DFT results

We ran r2SCAN on HfTiAs (I4/mmm, No. 139) and found that its average Bader charge of Hf is 1.23 e, its average Bader charge of Ti is 0.74 e and its average Bader charge of As is -1.97 e. When orthorhombic BaTiO3 (100) with a cubic KMgF3 (100) overlayer, fit 4 is calculated with r2SCAN+rVV10, the work of separation is 0.829 J/m², the shortest interatomic distance across the interface is 2.10 Å and the interface dipole is -0.466 eV. When Ni7GeAs2 (Pnma) is calculated with r2SCAN, the K_0 is 160 GPa. When Sr4MnTi3O12 (Im-3m, No. 229) is calculated with r2SCAN+U, the Bader volume averaged over Sr sites is 15.3 Å³, the Bader volume averaged over Mn sites is 6.6 Å³, the Bader volume averaged over Ti sites is 6.6 Å³ and the Bader volume averaged over O sites is 12.2 Å³. We ran r2SCAN on a (11-20)-oriented surface of In2Al2BAs5 (R3m, No. 160) (film 4.0 angstroms in thickness) and found that its average distance from each atom to its closest neighbor is 2.336 Å, its extent of the slab's atomic coordinates along the surface normal is 3.026 Å and its smallest interatomic separation is 1.991 Å. When In2Se3 (Imm2, No. 44) (T = 600 K) is calculated with r2SCAN+rVV10, the 50% thermal conductivity accumulation frequency is 36 1/cm and the 90% thermal conductivity accumulation frequency is 81 1/cm. We ran r2SCAN on RbGaH2AsO4F3 (C2/c, No. 15) and found that its modulus of rigidity (G) is 16.7 GPa, its Young's modulus (Y) is 42.3 GPa, its Poisson's ratio ν is 0.26, its volumetric mass density is 3.66 g/cc, its B is 28.4 GPa and its universal elastic anisotropy index is 2.5. As measured, GeS2 (P21/c) has a formation enthalpy of -125 kJ/mol (at 298 K, by fluorine bomb calorimetry). We ran vdW-DF3-opt2 on β-GeS2 (P2_1/c, No. 14) and found that its ΔH_f is -0.33 eV atom⁻¹. When free carriers (electrons) in chalcopyrite-ordered GaSb0.5As0.5 is calculated with HSE06+SOC, the Seebeck coefficient (1e+18 cm⁻³ doping, 900 K) is -496 μV K⁻¹, the Seebeck coefficient (1e+19 cm⁻³ doping, 900 K) is -328 μV K⁻¹ and the Seebeck coefficient (1e+20 cm⁻³ doping, 900 K) is -194 μV K⁻¹. We ran r2SCAN on Ti8NiAu3 (P4/mmm, No. 123) and found that its Bader volume averaged over Ni sites is 18.0 Å³ and its Bader volume averaged over Au sites is 23.2 Å³. When MnPt5Bi (P4/mmm) is calculated with r2SCAN+SOC, the Bi orbital moment for magnetization along the c axis is -0.002 μ_B and the bismuth orbital moment m_orb for S ∥ a is -0.002 μ_B. When C16H10AgClN2O4 (Pc, No. 7) is calculated with r2SCAN+rVV10, the K_0 is 16 GPa. We ran HSE06 on Li2InGaTe4 (I-4, No. 82) (remark: without LO-TO splitting) and found that its top zone-centre optical mode is 322 1/cm. We ran HSE06 on a substitutional N impurity at the O site complexed with a substitutional Si impurity at the Y site in bixbyite Y2O3 (remark: shallow levels aren't counted) and found that its most negative stable charge state is -2 e. When Y3Ru2Au (P4/mmm, No. 123) ([100] axis strained by +3%, remaining dimensions unchanged) is calculated with r2SCAN, the calculated energy gap is 0.00 eV. We ran r2SCAN+rVV10 with HSE06 band edges on a hexagonal WSe2 (0001)/cubic RbI (100) junction and found that its VBO (film relative to the substrate) is 1.03 eV and its CBO (film relative to the substrate) is -2.16 eV. When a Ba substitutional in Ge is calculated with r2SCAN with HSE06 band edges (remark: further charges may be stable), the unpaired electron number in the q = 0 state is 0.00, the unpaired electron number in the q = -1 state is 1 and the unpaired electron number in the q = -2 state is 0.00. When Ba2ZnF6 (I4/mmm, No. 139) is calculated with DD-RSH-CAM, the calculated energy gap is 10.85 eV. We ran r2SCAN on InTaS2 (P-6m2, No. 187) and found that its vib. free energy (50 K) is 37 meV atom⁻¹, its vib. free energy (100 K) is 33 meV atom⁻¹, its vib. free energy (200 K) is 13 meV atom⁻¹, its vib. free energy (298 K) is -16 meV atom⁻¹, its vib. free energy (600 K) is -147 meV atom⁻¹ and its vib. free energy (1000 K) is -380 meV atom⁻¹. When Cs3F2I (P-3m1) is calculated with PBEsol (remark: without LO-TO splitting), the top zone-centre optical mode is 191 1/cm. We ran rev-vdW-DF2 on Rb3K2LiBi2 (R-3m) and found that its volume per atom is 42.7 Å³ per atom. When Na4Er3TmSe8 (R-3m, No. 166) is calculated with r2SCAN+rVV10, the E_above_hull is 0.0 meV atom⁻¹ and the volumetric mass density is 5.91 g/cc. We ran r2SCAN on Mg2SeS (P-4m2) and found that its ΔH_f is -1.55 eV atom⁻¹. When a (11-20)-oriented surface of NaO (P6_3/mmc, No. 194) (film 7.4 angstroms in thickness) is calculated with r2SCAN, the surface ionization potential (IP) is 3.06 eV.